## CoSi2N2S2 in C2/m, at 2 GPa
HSEsol results
calculated band-gap energy: 2.11 eV

## diamond (001)/C49-TiSi2 interface
r2SCAN with HSE06 band edges results
remark: this method failed its lab check
Schottky barrier Φn: 3.80 eV
Schottky barrier Φp: 1.50 eV

## a-Si-Ca-O-N (cation ratio Si:Ca = 85:15, N/(N+O) = 0.52)
r2SCAN+rVV10 results
remark: a learned potential made the glass
electronic dielectric constant: 3.31
static permittivity εs: 8.35

## Sr2LaSe3 in P-3m1
r2SCAN+rVV10 results
ratio of absorption cross-section to particle volume for a small sphere suspended in water at wavelengths of 400 to 700 nm: 6.4 μm²/μm³
ratio of absorption cross-section to particle volume for a small sphere suspended in water at wavelengths of 700 to 1350 nm: 19 μm²/μm³

## Ba2SrSiO5 in I4/mcm
PBEsol results
electron effective mass: 1.11 m_e

## LaZrAs2 in R-3m
r2SCAN results
interband ε2 at 3 eV: 10
interband ε2 at 5 eV: 10

## Zn4B6O13 in I-43m
HSE06 results
calculated band-gap energy: 5.48 eV
experimental value: band gap = 5.71 eV (UV cutoff edge in transmission)

## Eu4PdPt3 in Pmm2
r2SCAN results
closest Pd–Pt contact distance: 2.82 Å
nearest-neighbour spacing d(Pt–Pt): 2.85 Å
closest Eu–Pt contact distance: 3.03 Å
closest Eu–Pd contact distance: 3.05 Å

## YLuW2N6 in C2/c
SevenNet-l3i5 (machine-learned potential) results
volume per atom: 15.7 Å³/atom

## Y6Al2O in Fm-3m
r2SCAN results
bulk modulus B0: 65 GPa

## PdAuIn2 in P-3m1, under biaxial strain of +3% in the (0001) plane, other dimensions fixed
LDA results
density of states within about 0.2 eV of the Fermi energy: 0.429 states/eV per atom
mean magnitude of the group velocity on the Fermi surface: 8.988 10⁵ m/s
energy relative to the unstrained structure: 25.00 meV/atom
average in-plane stress (σxx + σyy)/2 (tensile > 0): 5.994 GPa

## α-Sr2VO4 in I4/mmm, (110) surface, ending in half a plane of O over Sr2VO2
r2SCAN results
γ_surf: 0.96 J/m^2